First-principles data

formula & space group & case & observed & functional & remark & result \\
\hline
rutile germanium dioxide & - & - & band gap = 4.68 eV (rutile) & MS2 & - & calculated least direct gap 2.21 eV \\
OsSbTe & P21/c & - & - & HSE06 hybrid DFT & - & calculated least direct gap 1.77 eV; calculated band gap with spin-orbit coupling 1.37 eV; calculated least direct gap with spin-orbit coupling 1.61 eV \\
Ba₃NF₃ & P2₁/m & - & - & r2SCAN meta-GGA & - & mean phonon frequency (Ba) 96 cm-1; mean phonon frequency (N) 263 cm-1; mean phonon frequency (F) 194 cm-1 \\
RbBe₂PuCl₈ & R3̄ & - & - & r²SCAN+rVV10 & - & site moments (Pu) 4.72 μB \\
K₃Tl₃OsO₈ & C2/m & - & - & HSE06 hybrid DFT & - & calculated band gap 1.19 eV \\
V2Ni6Ir & C2/m & - & - & r2SCAN meta-GGA & - & states at the Fermi level 0.97 per eV per atom \\
yttrium oxide hydroxide nitrate (Y₄O(NO₃)(OH)₉) & P2₁ & - & - & r2SCAN meta-GGA & - & nearest neighbours (H–O) 0.96 Å; nearest neighbours (N–O) 1.24 Å; nearest neighbours (Y–O) 2.23 Å \\
Cu2ZnSiSe2S2 & C2 & - & - & r²SCAN+rVV10 & - & shear modulus 35 GPa \\
Ca₂Ga & P6̄2m & - & - & r2SCAN meta-GGA & - & states at the Fermi level 0.75 per eV per atom \\
Na4P2Se6 & Cmce & - & - & r²SCAN+rVV10 & - & field gradient Vzz (P) 0.34 ×10²¹ V/m²; field gradient's asymmetry (P) 0.09 \\
LiBi4Nb3O14 & C2/c & +3% shear strain between [001] and [010] & unstrained LiBi4Nb3O14 (C2/c): band gap = 3.0 eV (UV-visible spectra) & HSE06 hybrid DFT & - & calculated smallest direct gap 4.206 eV; hole mass (harmonic mean over directions) 1.206 m_e; energy relative to the unstrained cell 2.000 meV/atom; shear stress 1.580 GPa \\
CuCNH₂S₂ & P2₁2₁2₁ & - & - & r2SCAN meta-GGA & - & electrons per atom (filled shells, Cu 3d) 9.8; band centre from the valence band top (filled shells, Cu 3d) -1.73 eV; electrons per atom (filled shells, C 2p) 2.1; band centre from the valence band top (filled shells, C 2p) -6.44 eV; electrons per atom (filled shells, N 2p) 3.9; band centre from the valence band top (filled shells, N 2p) -7.61 eV \\
Ca₃Ga₂ & C2/c & - & - & r2SCAN meta-GGA & - & plasma frequency 2.69 eV; rms Fermi velocity 3.58 ×10⁵ m/s; resistivity times mean free path 26.6 ×10⁻¹⁶ Ω m²; lowest plasma frequency 2.48 eV; highest plasma frequency 2.94 eV; resistivity times mean free path along best axis 24.4 ×10⁻¹⁶ Ω m² \\
C15 NbCo₂ & - & - & volume = 12.95 Å³/atom (diffraction) & r²SCAN0 & - & volume 13.9 Å³/atom \\
Ba₂Si₂Te₅ & Pna2₁ & - & - & r²SCAN+rVV10 & - & mean electron effective mass 0.59 m_e \\
ordered Cd₀.₅Zn₀.₅Te & P3m1 & - & - & r²SCAN+rVV10 & - & bulk over shear modulus 2.62; longitudinal sound speed 3.47 km/s; transverse sound speed 1.74 km/s; mean sound speed 1.96 km/s; Debye temperature 185 K; minimum lattice thermal conductivity 0.39 W/(m K) \\
PdN₂Se & Cmcm & (010)-oriented surface, terminated by 2 N, with Se beneath & - & r²SCAN+rVV10 & - & outer atoms move out from slab middle (N) 0.00 Å \\
Ta₄CoSi & I422 & (100)-oriented surface, 6.1 Å film & - & HISS+SOC & doubtful: it includes the strain energy of another functional's geometry & surface energy 3.54 J/m2 \\
Mg3Ga2Al & Ibam & - & - & r2SCAN meta-GGA & metallic, and in good metals electrons carry most of the heat & bulk over shear modulus 1.80; longitudinal sound speed 5.35 km/s; transverse sound speed 3.02 km/s; mean sound speed 3.36 km/s; Debye temperature 371 K; minimum lattice thermal conductivity 0.87 W/(m K) \\
vanadyl phosphate (VO(PO₄)) & P4₂/mbc & - & - & r2SCAN meta-GGA & - & mean electron effective mass 3.90 m_e \\
ZrSe2 on phosphorene & - & - & - & r²SCAN+rVV10 with HSE06 band edges & this method failed a lab check: barrier for holes & hole barrier from the lower sheet into the upper 0.525 eV \\
W3Zn2CdIn6 & Fmmm & on the lattice of W3Zn2CdAl6 & - & PET-OMAD-S (machine-learned potential) & - & lowest optical phonon at the zone centre (negative if imaginary) 62.96 cm⁻¹ \\
BaIn₂Al₂ & I4/mmm & - & - & r2SCAN meta-GGA & - & colour CIELAB (L*) 82; colour CIELAB (a*) 0.00; colour CIELAB (b*) -4; colour CIELAB (C*) 4 \\
orthorhombic lanthanum tantalate & - & +3% uniaxial strain along [100], other dimensions held & - & DFT (PBEsol) & - & mean electron effective mass 1.19 m_e \\
ZrTaIr₂ & Pmma & - & - & r2SCAN meta-GGA & - & volume 17.0 Å³/atom \\
SrAg₂InS₄ & I4̄2m & - & - & r2SCAN meta-GGA & - & nearest neighbours (In–S) 2.49 Å; nearest neighbours (Ag–S) 2.54 Å; nearest neighbours (Sr–S) 3.07 Å \\
RbLiZrBr₆ & P3̄1c & - & - & r²SCAN+rVV10 & - & energy above hull 46 meV/atom; cohesive energy 3.65 eV/atom; density 3.57 g/cm³ \\
YbAg₂Se₂ & P3̄m1 & - & - & r2SCAN meta-GGA & - & plasma frequency 0.59 eV; rms Fermi velocity 1.11 ×10⁵ m/s; resistivity times mean free path 229 ×10⁻¹⁶ Ω m²; lowest plasma frequency 0.51 eV; highest plasma frequency 0.73 eV; resistivity times mean free path along best axis 165 ×10⁻¹⁶ Ω m² \\
Ag₃(AsF₆)F₆ & P1̄ & - & - & r2SCAN meta-GGA & - & elastic constant (C11) 30.6 GPa; elastic constant (C12) 26.5 GPa; elastic constant (C13) 3.2 GPa; elastic constant (C22) 51.4 GPa; elastic constant (C23) 8.7 GPa; elastic constant (C33) 65.1 GPa \\
zirconium germanate (ZrGeO₄) & I4₁/amd & - & - & r2SCAN meta-GGA & - & mean electron effective mass 0.66 m_e \\
CdI2-type silicon disulfide & P3̄m1 & +0.75% uniaxial strain along [11-20] & unstrained SiS2 (bulk chain structure of edge-sharing tetrahedra, Ibam): highest zone-centre phonon = 630 cm⁻¹ (Raman) & optB88-vdW & without LO-TO splitting & highest zone-center phonon frequency 546 cm-1 \\
TiPd6Cu & P4/mmm & - & - & r2SCAN meta-GGA & - & mean Bader charge (Ti) 1.61 e; mean Bader charge (Pd) -0.31 e; mean Bader charge (Cu) 0.28 e \\